Ag2MgGeSe4 (I-4) / hybrid DFT (HSE06) / heat of formation: -0.58 eV/atom
orthorhombic In5MgPd6 (Cmmm, No. 65) / DFT (r2SCAN) / heat of formation: -0.62 eV/atom
rhombohedral FH4K5 (R-3m, No. 166) / DFT (LDA) / heat of formation: -0.84 eV/atom
rhombohedral Pb2S3SeSn2 (R-3m, No. 166) / DFT (PBEsol) / heat of formation: -0.51 eV/atom
monoclinic AgLiPb2S3 (Cm, No. 8) / DFT (PBEsol) / heat of formation: -0.58 eV/atom
Li4CuHgGe2 (P-4m2) / r2SCAN+rVV10 / heat of formation: -0.33 eV/atom
CsBrF6 (R-3m) / DFT (LDA) / heat of formation: -1.78 eV/atom
trigonal Ag2Li6Sn (P-3m1, No. 164) / r2SCAN+rVV10 / heat of formation: -0.25 eV/atom
orthorhombic CuNdSSe2Sr (Cmcm, No. 63) / DFT (r2SCAN) / heat of formation: -1.83 eV/atom
GeO2 (P2/m) / DFT (r2SCAN) / heat of formation: -1.78 eV/atom [expt.: GeO2 (phase not stated): formation enthalpy = -539.2 kJ/mol]
Fe5Pt4Pd (P2/m) / hybrid DFT (HSE06) (remark: doubtful: it includes the strain energy of another functional's geometry) / heat of formation: -0.47 eV/atom
monoclinic Ag3Ca2Ga2 (C2/m, No. 12) / DFT (r2SCAN) / heat of formation: -0.33 eV/atom
triclinic S6Sb2Tl2U (P-1, No. 2) / r2SCAN+rVV10 / heat of formation: -0.75 eV/atom
rhombohedral Ge2MgO8Zn3 (R-3m, No. 166) / GAM (remark: doubtful: it includes the strain energy of another functional's geometry) / heat of formation: -1.51 eV/atom
orthorhombic AlSnSr2Te5 (Cmc2_1, No. 36) / r2SCAN+rVV10 / heat of formation: -1.09 eV/atom
TiMoReS6 (Cm) / r2SCAN+rVV10 / heat of formation: -1.09 eV/atom
orthorhombic AlCl8Ta (Cmcm, No. 63) / r2SCAN+rVV10 / heat of formation: -1.71 eV/atom
orthorhombic AuCsSe (Cmcm, No. 63) / DFT (r2SCAN) / heat of formation: -0.90 eV/atom
tetragonal Al19AuLa5 (I4mm, No. 107) / DFT (r2SCAN) / heat of formation: -0.45 eV/atom
rhombohedral Ca2N (R-3m, No. 166) / r2SCAN0 / heat of formation: -0.84 eV/atom
orthorhombic CsCuS2SeZr (Cmcm, No. 63) / r2SCAN+rVV10 / heat of formation: -1.45 eV/atom
Al2CTe (P-4m2) / DFT (r2SCAN) / heat of formation: -0.15 eV/atom
δ-H2Ti (Fm-3m, No. 225) / revPBE+D3 / heat of formation: -0.56 eV/atom [expt.: formation enthalpy = -140 kJ/mol]
orthorhombic BaHN (Cmcm, No. 63) / DFT (r2SCAN) / heat of formation: -0.74 eV/atom [expt.: BaHN (Fm-3m): formation enthalpy = -0.777 eV/atom (298 K)]
orthorhombic AlLiO4Zn2 (Pmn2_1, No. 31) / r2SCAN+rVV10 / heat of formation: -2.32 eV/atom
rhombohedral AuCuLaPd (R3m, No. 160) / DFT (r2SCAN) / heat of formation: -0.61 eV/atom
monoclinic CdIn2Te2 (P2_1/m, No. 11) / DFT (LDA) (remark: doubtful: it includes the strain energy of another functional's geometry) / heat of formation: -0.13 eV/atom
monoclinic N3S2SeY6 (C2/m, No. 12) / DFT (r2SCAN) / heat of formation: -2.04 eV/atom
Ca3SbBr3 (Pm-3m) / r2SCAN+rVV10 / heat of formation: -1.94 eV/atom
LiGd2IrO6 (P21/c) / DFT (r2SCAN) / heat of formation: -2.54 eV/atom
Cd3Zn5Se4Te4 (R3m) / PET-OMAD-S (machine-learned potential) / heat of formation: -0.46 eV/atom
orthorhombic B14FeMg (Imma, No. 74) / DFT (r2SCAN) / heat of formation: -0.08 eV/atom